Compound & Symmetry & System & Theory & Remark & Result & lab value \\
\hline
Ga$_2$(BO$_3$)F$_3$ & R32 & - & r2SCAN0 & - & mean atomic volume 9.3 Å3/atom & - \\
K$_5$Li$_4$Au & P-3m1 & - & r2SCAN meta-GGA & - & ΔE$_f$ -0.08 eV per atom & - \\
InP & - & uniaxial strain ∥ [111]: -2% & DFT (PBEsol) & - & unit cell dimension a 5.854 Å; ρ$_{calc}$ 4.829 g cm⁻³; ⟨d$_{NN}$⟩ 2.523 Å; shortest P nearest-neighbour distance 2.523 Å; longest center-to-vertex distance in the P coordination polyhedron 2.539 Å; mean transverse strain ε$_{trans}$ 0.487 % & unstrained InP (cubic, F-43m): a = 5.869 Å; unstrained InP (zincblende, F-43m): density = 4.78 g/cm³ \\
Na$_2$Zn(N$_3$)$_4$ & I-42m & - & r2SCAN meta-GGA & - & ρ$_{calc}$ 1.61 g cm⁻³; cohesive energy (E$_{coh}$) 3.90 eV per atom & - \\
Sr2TaSbO6 & R3 & - & r2SCAN meta-GGA & - & theoretical bandgap 3.26 eV & - \\
ZrCu$_2$Cd(331) & Fm-3m & - & r2SCAN meta-GGA & - & vacuum work function 4.23 eV & - \\
K2NiBr6 & C2/m & - & HSE06 hybrid DFT & - & theoretical E$_g$ (direct) 2.80 eV & - \\
CrNiRh & Imm2 & - & r2SCAN meta-GGA & - & net spin moment 0.00 μB per atom & - \\
Re2O5(SO4)2 & Pbcm & - & r2SCAN meta-GGA & - & electronic contribution to the dielectric constant from r2SCAN 3.57 & - \\
LaPtGa3 & I4mm & - & r2SCAN meta-GGA & - & net spin moment 0.00 μB per atom & - \\
Gd2MoO6 & Ccce & - & r2SCAN+rVV10 & - & theoretical E$_g$ (direct) 2.76 eV & Gd2MoO6 (C2/c): band gap = 3.28 eV (powder, absorption edge from reflection spectrum) \\
TlPdTe & P2$_1$3 & - & r2SCAN meta-GGA & - & mean atomic volume 25.3 Å3/atom & - \\
NaEu$_2$SbO$_6$ & R3 & - & the Hubbard-I limit (on PBEsol, with multiplets scaled to measurement) & - & rare-earth valence (Hubbard-I) 3; energy to transfer an electron from the filled bands into the 4f shell 3.1 eV & - \\
CaAl$_2$Ga$_2$ & P-3m1 & - & DFT (PBEsol) & doubtful & phonon contribution to the c-axis resistivity at 300 K 40.94 μΩ-cm & - \\
Zr2HfCN2 & I4/mmm & - & MACE-MPA-0 (machine-learned potential) & without LO-TO splitting & highest Γ-point phonon frequency 554 cm⁻¹ & - \\
CaYB$_4$C$_4$ & P4/m & - & DFT (PBEsol) & - & ΔE$_f$ -0.43 eV per atom & - \\
Sr2HfO4 & Cmce & - & DD-r2SCANH with spin-orbit coupling & - & energy by which the lowest direct gap exceeds the band gap with the DD-r2SCANH functional 0.01 eV & - \\
half-Heusler TiCoSb & F-43m & -1.2% biaxial strain parallel to (001) & rVV10 & - & mean atomic volume 17.1 Å3/atom & - \\
AcCuO3 & Pm-3m & - & r2SCAN meta-GGA & - & max. atomic moment 0.66 μ_B; saturation magnetization 0.00 T; magnitude of the spin polarisation P at the Fermi energy 0.0 %; energy gain of the FM state over the most stable alternative spin configuration -42.6 meV per magnetic atom & - \\
zincblende ZnS & F-43m & +0.8% biaxial strain parallel to (001) & DFT (PBEsol) & - & longitudinal acoustic velocity (polycrystalline average) 5.431 km s⁻¹; transverse sound velocity v$_t$ of the polycrystalline aggregate 2.867 km s⁻¹; elastic Debye temperature θ$_D$ 356.0 K & unstrained ZnS (sphalerite, F-43m): longitudinal speed of sound = 5.38 km/s (isotropic polycrystalline average), transverse speed of sound = 2.56 km/s (mean value for mineral); unstrained ZnS (zincblende, F-43m): Debye temperature = 300 K (300 K) \\
rutile WO$_2$ & - & - & r2SCAN meta-GGA & - & ρ$_{calc}$ 10.86 g cm⁻³; formation energy with respect to competing phases 88 meV/atom; DOS at the Fermi level 0.26 per eV per atom & WO2 (monoclinic, P21/c): density = 10.8 g/cm³ (298 K) \\
WMo2CrN4 & P3m1 & - & r2SCAN meta-GGA & doubtful & DOS within ~0.2 eV of E$_F$ 0.449 states/eV per atom & - \\
LiLu2NbO6 & R3 & - & r2SCANh & - & net spin moment 0.00 μB per atom & - \\
YBi$_2$ & C2/m & - & r2SCAN+rVV10 & - & mean atomic volume 29.4 Å3/atom & - \\